## SnGeSTe in Pm, No. 6, +3% uniaxial strain along [010], other dimensions held
DFT-LDA results
calculated smallest direct gap: 0.630 eV

## CuMgP₂O₇ in P1̄, No. 2
r2SCAN+U results
Cu-site Vzz: -17.6 ×10²¹ V/m²
ηQ(Cu): 0.36
Cu NQCC (absolute value): 93.4 MHz
highest pure quadrupole resonance frequency of copper: 47.7 MHz
Mg-site Vzz: 1.24 ×10²¹ V/m²
ηQ(Mg): 0.47

## Ti₁₀CuSn₇ in P3̄1m, No. 162
r2SCAN meta-GGA results
nearest-neighbour bond length d(Ti–Cu): 2.63 Å
nearest-neighbour bond length d(Ti–Sn): 2.70 Å
smallest titanium–titanium separation d_min: 2.80 Å

## Cd2SnPbGe2P2As2 in P1, +1.6% biaxial strain in the (100) plane, other dimensions held
r2SCAN meta-GGA results
lowest zone-center optical phonon frequency (negative if imaginary): 37.97 cm⁻¹

## Tl₃Ce₂BiS₆ in C2/m, No. 12
r2SCAN+rVV10 results
calculated minimum direct band gap: 0.44 eV
calculated fundamental gap including spin–orbit effects: 0.10 eV

## La₆RhCo(101̄0) surface in R3̄, No. 148, 9.7 Å film
HSE06 hybrid DFT results
mean density of states in a window of roughly ±0.2 eV centred on EF: 0.878 states/eV per atom

## NbSbO₄ in Pna2₁, No. 33, vacant Nb site
r2SCAN with HSE06 band edges results
remark: further charges may be stable
number of unpaired electrons per defect of charge +3: 0.00
number of unpaired electrons per defect of charge -1: 2
number of unpaired electrons per defect of charge -3: 0.00
number of unpaired electrons per defect of charge -5: 0.00

## scheelite-type YVO₄ in I4₁/a, No. 88, Mn substitutional on Y
r2SCAN with HSE06 band edges results
ZPL energy for electron capture by the 0 charge state: 2.52 eV
reorganisation energy λ for electron capture by a centre of charge 0: 1.14 eV
avg. phonon energy (e⁻ capture at q = 0): 55 meV
Huang–Rhys factor (lower bound) for electron capture in the 0 charge state: 20.9
classical electron capture barrier for charge state 0: 0.41 eV
luminescence band maximum for radiative capture of an electron by the defect with charge 0: 1.38 eV

## YPd₂Ag in Fm3̄m, No. 225
r2SCAN meta-GGA results
volume-specific absorption cross-section σ_abs/V of a small sphere in H₂O (400–700 nm): 24 μm²/μm³
volume-specific absorption cross-section σ_abs/V of a small sphere in H₂O (700–1350 nm): 8.9 μm²/μm³

## CsLiCeCl₅ in C2/c, No. 15
HSE06 hybrid DFT results
calculated minimum direct band gap: 4.82 eV

## ScHfGa in P4/nmm
DFT (PBEsol) results
mean atomic volume: 20.4 Å³ per atom

## tetragonal LaOF(100) on a monoclinic Ga₂O₃(100) substrate
r2SCAN+rVV10 results
ideal work of separation (W_sep): 1.03 J m-2
shortest interatomic distance across the interface: 1.91 Å
interface dipole barrier: -1.77 eV

## Rb2CoFeS4 in Fddd, at 300 K
r2SCAN+rVV10 results
remark: These force constants put the top of the spectrum at 394 cm⁻¹, where frozen waves give 440, so the fit is doubtful
50% thermal conductivity accumulation frequency: 46 cm⁻¹
90% thermal conductivity accumulation frequency: 185 cm⁻¹

## LaSc2Au4Al in R-3m
r2SCAN meta-GGA results
reflectance at 450 nm: 44 %
reflectance at 550 nm: 55 %
reflectance at 633 nm: 64 %
reflectance at 650 nm: 65 %

## SrMg4In8 in I4/mmm
r2SCAN meta-GGA results
Mg NQCC (absolute value): 1.32 MHz
highest pure quadrupole resonance frequency of magnesium: 0.377 MHz

## BaCoRhO6 in P1
r2SCAN+U results
ratio of bulk modulus to shear modulus: 2.61
longitudinal sound velocity: 5.45 km/s
transverse speed of sound: 2.75 km/s
Debye sound velocity vD: 3.08 km/s
Debye temperature TD: 380 K
lower limit of lattice thermal conductivity: 1.0 W/m·K

## CsRbSiSeS₂ in C2/m, No. 12
r2SCAN+rVV10 results
Cs-site Vzz: 3.90 ×10²¹ V/m²
ηQ(Cs): 0.34
Cs NQCC (absolute value): 0.323 MHz
highest pure quadrupole resonance frequency of cesium: 0.068 MHz
Rb-site Vzz: 3.45 ×10²¹ V/m²
ηQ(Rb): 0.02

## LaSbO₄ in P2₁/c, No. 14
r2SCAN meta-GGA results
hull distance: 0.0 meV per atom
cohesive energy: 5.55 eV per atom
crystal density: 6.53 g/cm³
ΔHf (incl. SOC): -2.574 eV per atom

## Fm-3m InTe(111) on Pnnm InS(100)
r2SCAN+rVV10 results
shortest interatomic distance across the interface: 2.45 Å
interface dipole barrier: -1.32 eV

## Ce₄Fe₃B₆ in R3̄m, No. 166
r2SCAN meta-GGA results
mean atomic volume: 13.8 Å³ per atom

## orthorhombic AgCNS, +2% uniaxial strain along [001]
HSE06 hybrid DFT results
calculated E_gap: 3.57 eV
lab value: AgCNS (C2/c): band gap = 3.4 eV (powder, nanostructure, diffuse reflectance)

## Sc₂NiPt in P4/mmm, No. 123
r2SCAN meta-GGA results
remark: metallic, and in good metals electrons carry most of the heat
ratio of bulk modulus to shear modulus: 2.81
longitudinal sound velocity: 4.82 km/s
transverse speed of sound: 2.37 km/s
Debye sound velocity vD: 2.66 km/s
Debye temperature TD: 309 K
lower limit of lattice thermal conductivity: 0.81 W/m·K

## Rb₂NaSbCl₆ in P2₁/c, No. 14
r2SCAN+rVV10 results
calculated E_gap: 3.51 eV

## Ti2GaB2 in Cmmm
r2SCAN meta-GGA results
Ti-site Vzz: -1.17 ×10²¹ V/m²
ηQ(Ti): 0.09
Ti NQCC (absolute value): 6.98 MHz
highest pure quadrupole resonance frequency of titanium: 1.49 MHz
Ga-site Vzz: 1.29 ×10²¹ V/m²
ηQ(Ga): 0.82

## YTaGa in P4/nmm
DFT (PBEsol) results
electrical resistivity at 300 K: 32.0 uOhm cm

## MgZnSeS in R3m, No. 160
r2SCAN meta-GGA results
rms atomic displacement of magnesium per Cartesian direction at 298 K: 0.113 Å
rms atomic displacement of zinc per Cartesian direction at 298 K: 0.114 Å
rms atomic displacement of selenium per Cartesian direction at 298 K: 0.101 Å
rms atomic displacement of sulfur per Cartesian direction at 298 K: 0.104 Å

## ordered SnSe₀.₇₅S₀.₂₅ in Pm, No. 6
BSE on r2SCAN results
linear dichroism in S K-edge XAS: 0.16 Mb
BSE core-exciton binding energy of the first S K-edge peak: -1.1 eV

## Cs2KYF6 in Fm-3m
r2SCAN meta-GGA results
⟨q_Bader⟩(Cs): 0.92 e
⟨q_Bader⟩(K): 0.89 e
⟨q_Bader⟩(Y): 2.35 e
⟨q_Bader⟩(F): -0.85 e

## Sr₂AlTiS₅ in Cmc2₁, No. 36
r2SCAN meta-GGA results
calculated electronic band gap Eg in the nonpolar reference state: 0.82 eV

## BaTi₃Nb₄O₁₇ in Cmcm, No. 63
r2SCAN meta-GGA results
hull distance: 15 meV per atom
cohesive energy: 6.72 eV per atom
crystal density: 4.86 g/cm³

## Mn₃Co₅Pd₂ in P3m1, No. 156
PET-OMat-S (machine-learned potential) results
formation energy: 0.11 eV per atom

## Sc₂AuZn₂ in I4mm, No. 107
r2SCAN meta-GGA results
reflectance at 450 nm: 53 %
reflectance at 550 nm: 55 %
reflectance at 633 nm: 60 %
reflectance at 650 nm: 61 %